Simulation summary

Task: estimate the DFT (r2SCAN) result for MgFeS2 (P4/mmm, tetragonal).
Answer: volumetric mass density 3.59 g/cm³, decomposition energy ΔEd (compound minus competing phases) 103 meV per atom and cohesion energy 4.08 eV per atom

Q: What does hybrid DFT (HSE06) give for antifluorite potassium chloroplatinate?
A: The calculated band-gap energy is 3.15 eV.

Task: estimate the DFT (PBE) result for Si6GeC5 (P31m, trigonal) ((0001) biaxial strain, ε = -2%) (remark: doubtful).
Answer: E_strain 15.41 meV per atom

Q: What does DFT (r2SCAN) give for Li2RhF7 (P42/m)?
A: The V/N is 15.7 Å³/atom.

Task: estimate the r2SCAN+U result for VF4 (vanadium tetrafluoride) (P2_1/c, monoclinic).
Answer: V/N 12.8 Å³/atom
In experiments on it, the volume is 12.83 Å³/atom (diffraction).

Task: estimate the DFT (PBE) result for IrPd3 (Pm-3m).
Answer: longitudinal acoustic velocity (polycrystalline average) 4.782 km s⁻¹, polycrystalline transverse sound velocity 2.441 km s⁻¹ and elastic Debye temperature θD 330.2 K

Task: estimate the hybrid DFT (HSE06) result for BaSnP2S6 (P2_1, monoclinic).
Answer: calculated band-gap energy 3.36 eV

Q: What does DFT (PBEsol) give for Ba2PbTeO6 (R-3)?
A: The V/N is 16.0 Å³/atom.

Q: What does DFT (PBE) give for LaC4 (Pbam, orthorhombic)?
A: The volumetric mass density is 5.60 g/cm³, the cohesion energy is 7.07 eV per atom and the Fermi-level density of states is 0.30 per eV per atom.

Task: estimate the RPBE result for In2O3 (indium sesquioxide) (P3_121, trigonal) ((11-20) biaxial strain, ε = +1%).
Answer: average electron effective mass 0.12 m_0
In the lab, unstrained In2O3 (Ia-3) shows an electron mass of 0.3 m_e (crystalline).

Q: What does DFT (r2SCAN) give for ZrCl4 (zirconium(IV) chloride) (Cmmm, orthorhombic)?
A: The ε_inf is 3.43.

Q: What does PET-OMAD-S (machine-learned potential) give for ZrVN (P4/nmm, tetragonal)?
A: The wavenumber of the lowest-lying optical phonon at the Brillouin zone centre (negative if imaginary) is 157.8 cm-1.

Task: estimate the DFT (PBEsol) result for zincite (zinc(II) oxide).
Answer: elastic stiffness coefficient c13 112.0 GPa, elastic stiffness coefficient c33 216.3 GPa, elastic stiffness coefficient c44 35.28 GPa, VRH Poisson's ratio 0.377, longitudinal acoustic velocity (polycrystalline average) 5.903 km s⁻¹ and polycrystalline transverse sound velocity 2.624 km s⁻¹
In experiments on it, the C13 is 105.1 GPa (single crystal, 300 K), the C33 is 210.9 GPa (zincite, single crystal, 298 K), the C44 is 44.1 GPa (zincite, single crystal, 298 K), the Poisson's ratio is 0.348 (ceramic, 298 K, 1.8% porosity), the longitudinal speed of sound is 6400 m/s (hexagonal, point group 6mm, single crystal, extensional mode) and the transverse speed of sound is 2.84 km/s (293 K).

Q: What does vdW-DF3-opt2 give for monoclinic zirconium oxide (P2_1/c, monoclinic)?
A: The formation energy per atom is -3.67 eV per atom.
Experiment gives it a formation enthalpy of -261.5 kcal/mol (monoclinic, 298 K).

Q: What does DFT (r2SCAN) give for TiMnB (P-62m)?
A: The site magnetic moment (max.) is 2.08 μB, the magnetisation μ0M is 0.59 T, the magnitude of the spin polarisation of the Fermi-level density of states is 9 % and the energy advantage of parallel spin alignment over the best alternative arrangement is 84 meV per magnetic atom.

Task: estimate the GW (G0W0 from PBEsol) result for layered lithium cobaltate (pressure: 3 GPa).
Answer: calculated band-gap energy 1.89 eV

Q: What does DFT (PBE) give for Ba4Bi2S (P2_1/c, monoclinic)?
A: The net magnetic moment μ is 0.00 Bohr magnetons per atom.

Task: estimate the DFT (PBEsol) result for Nb2CAs MAX phase (P6_3/mmc, hexagonal).
Answer: incompressibility 223 GPa
Measurements on Nb2CAs (P63/mmc) find a bulk modulus of 224 GPa (295 K, synchrotron X-ray diffraction in a diamond anvil cell to 41 GPa).

Task: estimate the WC result for SrPb3Te4 (Pm-3m, cubic).
Answer: directionally averaged hole effective mass (harmonic mean) 0.125 m_0

Task: estimate the DFT (r2SCAN) result for ZrNBr (P4/nmm).
Answer: ε_inf 5.94

Q: What does DFT (PBE) give for Rb2LiLuCl6 (Fm-3m, cubic)?
A: The net magnetic moment μ is 0.00 Bohr magnetons per atom.

Q: What does PBEsol+DMFT at 600 K, paramagnetic give for LiV3O6 (Pnnm, orthorhombic) (double counting: following, kelvin: 600) (remark: probably too wide)?
A: The DMFT gap in the paramagnetic phase is 0.2 eV.

Q: What does DFT (LDA) give for TaMo3 (P4/mmm, tetragonal)?
A: The average vF is 6.814 10⁵ m/s.

Q: What does DFT (r2SCAN) give for ZrVC2 (R3m, rhombohedral)?
A: The formation energy per atom is -0.16 eV per atom.